Task: estimate the r²SCAN result for AgCu2TaS4 (space group P-42m) (remark: without LO-TO splitting).
Answer: highest-frequency Γ mode without LO–TO splitting 414 1/cm

Q: What does rVV10 give for MoS6SnW (space group Cm, monoclinic) (remark: without LO-TO splitting)?
A: The highest-frequency Γ mode without LO–TO splitting is 398 1/cm.

Q: What does r²SCAN give for CdCl3Rb (space group P6_3/mmc, hexagonal) (-1.5% biaxial strain in the (10-10) plane) (remark: without LO-TO splitting)?
A: The highest-frequency Γ mode without LO–TO splitting is 265 1/cm.

As measured, BaS2 (C2/c) has a highest zone-centre phonon of 474 cm⁻¹ (nanostructure, Raman).
Task: estimate the GGA-PBEsol result for BaS2 (space group Immm, orthorhombic) (+3.6% biaxial strain in the (010) plane, other dimensions held) (remark: without LO-TO splitting).
Answer: highest-frequency Γ mode without LO–TO splitting 471 1/cm

Task: estimate the rVV10 result for C18H16S2 (space group P2_1/c, monoclinic) (at 3 GPa) (remark: doubtful: the cell isn't fully relaxed; without LO-TO splitting).
Answer: highest-frequency Γ mode without LO–TO splitting 3161 1/cm

Task: estimate the r²SCAN result for LuNbSi (space group P4/nmm) (on the lattice of YNbSi) (remark: without LO-TO splitting).
Answer: highest-frequency Γ mode without LO–TO splitting 290 1/cm

Task: estimate the r²SCAN result for Ag2GeIn2O6 (space group C2/m, monoclinic) (remark: without LO-TO splitting).
Answer: highest-frequency Γ mode without LO–TO splitting 626 1/cm

Q: What does r2SCAN+rVV10 give for Se4SrY2 (space group Cmcm, orthorhombic) (remark: without LO-TO splitting)?
A: The highest-frequency Γ mode without LO–TO splitting is 232 1/cm.

Q: What does r²SCAN give for AlInPSb (space group R3m, rhombohedral) (remark: without LO-TO splitting)?
A: The highest-frequency Γ mode without LO–TO splitting is 353 1/cm.

Q: What does r2SCAN+rVV10 give for Pt2Se5Te3V2 (space group P3m1, trigonal) (remark: without LO-TO splitting)?
A: The highest-frequency Γ mode without LO–TO splitting is 264 1/cm.

Q: What does r2SCAN+U give for CrMnO6Sn (space group P4_2nm, tetragonal) (remark: without LO-TO splitting)?
A: The highest-frequency Γ mode without LO–TO splitting is 792 1/cm.

Q: What does r²SCAN give for CaZnAsF (space group P4/nmm) (remark: without LO-TO splitting)?
A: The highest-frequency Γ mode without LO–TO splitting is 314 1/cm.